{"compound": "TiCuAl", "space_group": "I4mm, #107", "method": "EAM (force field)", "remark": "doubtful: it relaxed to a cell whose proportions differ from the given one's by over 8%", "elastic constant C44 [GPa]": 53.97, "Poisson's ratio (Hill average)": 0.315, "longitudinal speed of sound in a polycrystal [km/s]": 5.027, "transverse speed of sound in a polycrystal [km/s]": 2.613, "elastic Debye temperature [K]": 348.7}
{"compound": "W4Nb", "space_group": "R-3m, #166", "method": "PET-OMAD-S (machine-learned potential)", "elastic constant C44 [GPa]": 103.8, "Poisson's ratio (Hill average)": 0.328, "longitudinal speed of sound in a polycrystal [km/s]": 4.844, "transverse speed of sound in a polycrystal [km/s]": 2.453, "elastic Debye temperature [K]": 324.7}
{"compound": "ordered Ta0.5Nb0.5Ru", "space_group": "P4/mmm, #123", "method": "MACE-MPA-0 (machine-learned potential)", "elastic constant C44 [GPa]": 42.52, "Poisson's ratio (Hill average)": 0.354, "longitudinal speed of sound in a polycrystal [km/s]": 4.874, "transverse speed of sound in a polycrystal [km/s]": 2.317, "elastic Debye temperature [K]": 306.6}
{"compound": "InAlGa4As6", "space_group": "P3m1, #156", "method": "PET-MAD-S 1.6+D3(BJ) (machine-learned potential)", "elastic constant C44 [GPa]": 30.11, "highest zone-centre vibration of the computed cell [cm⁻¹]": 378.9, "energy of mixing from InGa5As6 and InAl5As6 in the P3m1 structure [meV/atom]": 0.954}
{"compound": "AlNbC2", "space_group": "P-6m2, #187", "method": "PET-OMAD-S (machine-learned potential)", "elastic constant C44 [GPa]": 47.24, "Poisson's ratio (Hill average)": 0.302, "longitudinal speed of sound in a polycrystal [km/s]": 7.930, "transverse speed of sound in a polycrystal [km/s]": 4.221, "elastic Debye temperature [K]": 637.2}
{"compound": "TiMoC", "space_group": "P3m1", "method": "r2SCAN meta-GGA", "remark": "doubtful: the cell is unstable against strain in DFT", "elastic constant C44 [GPa]": 29.95, "Poisson's ratio (Hill average)": 0.392, "longitudinal speed of sound in a polycrystal [km/s]": 6.646, "transverse speed of sound in a polycrystal [km/s]": 2.804, "elastic Debye temperature [K]": 406.3}
{"compound": "Janus SnSSe", "space_group": "P3m1, #156", "method": "r2SCAN+D3(BJ)", "elastic constant C44 [GPa]": 9.11, "Poisson's ratio (Hill average)": 0.241}
{"compound": "CsCl-type RuAl", "method": "DFT (PBEsol)", "elastic constant C44 [GPa]": 137.0, "Poisson's ratio (Hill average)": 0.276, "longitudinal speed of sound in a polycrystal [km/s]": 6.830, "transverse speed of sound in a polycrystal [km/s]": 3.801, "elastic Debye temperature [K]": 533.5, "experiment": "Poisson's ratio = 0.28 (polycrystal, experimental column of Table 8)"}
{"compound": "BeZnS2", "space_group": "P3m1, #156", "method": "SevenNet-0 (machine-learned potential)", "elastic constant C44 [GPa]": 31.51, "Poisson's ratio (Hill average)": 0.296, "longitudinal speed of sound in a polycrystal [km/s]": 6.112, "transverse speed of sound in a polycrystal [km/s]": 3.291, "elastic Debye temperature [K]": 422.4}
{"compound": "alpha-cristobalite-like CO2", "space_group": "P41212", "method": "CHGNet 0.3.0 (machine-learned potential)", "elastic constant C44 [GPa]": 127.0, "Poisson's ratio (Hill average)": 0.134, "longitudinal speed of sound in a polycrystal [km/s]": 8.563, "transverse speed of sound in a polycrystal [km/s]": 5.566, "elastic Debye temperature [K]": 915.8, "experiment": "CO2 (Pa-3): Poisson's ratio = 0.26 (80 K), longitudinal speed of sound = 2.9 km/s (80 K, sound velocity measurement by Yamashita and Kato), transverse speed of sound = 1.65 km/s (80 K, sound velocity measurement by Yamashita and Kato), Debye temperature = 151.8 K (calorimetric, low-temperature limit)"}
{"compound": "zinc-blende CdS", "space_group": "F-43m", "system": "at 4 GPa", "method": "DFT (PBEsol)", "elastic constant C44 [GPa]": 22.52, "Poisson's ratio (Hill average)": 0.415, "longitudinal speed of sound in a polycrystal [km/s]": 4.390, "transverse speed of sound in a polycrystal [km/s]": 1.671, "elastic Debye temperature [K]": 197.1, "experiment": "CdS (P63mc) at ambient pressure: transverse speed of sound = 1.8 km/s (300 K), Debye temperature = 219 K; CdS (hexagonal, P63mc) at ambient pressure: Poisson's ratio = 0.38 (293 K, polycrystal average from single-crystal data); CdS (hexagonal, point group 6mm, P63mc) at ambient pressure: longitudinal speed of sound = 4500 m/s (single crystal, extensional mode)"}
{"compound": "rhombohedral Al4C3", "method": "PET-OMAD-S (machine-learned potential)", "elastic constant C44 [GPa]": 104.2, "Poisson's ratio (Hill average)": 0.232, "longitudinal speed of sound in a polycrystal [km/s]": 10.08, "transverse speed of sound in a polycrystal [km/s]": 5.959, "elastic Debye temperature [K]": 871.1}